compound & method & unit cell volume [Å³] \\
\hline
PtSc (CsCl type, Pm-3m, Z = 1) & experiment & 34.97 \\
Rb2NbAgSe4 (Fddd, 64 atoms per cell, diffraction) & experiment & 2061 \\
GaBH10C2 (P212121, 56 atoms per cell, 220 K, diffraction) & experiment & 562.7 \\
NdB6 (CaB6 type, Pm-3m, Z = 1) & experiment & 70.27 \\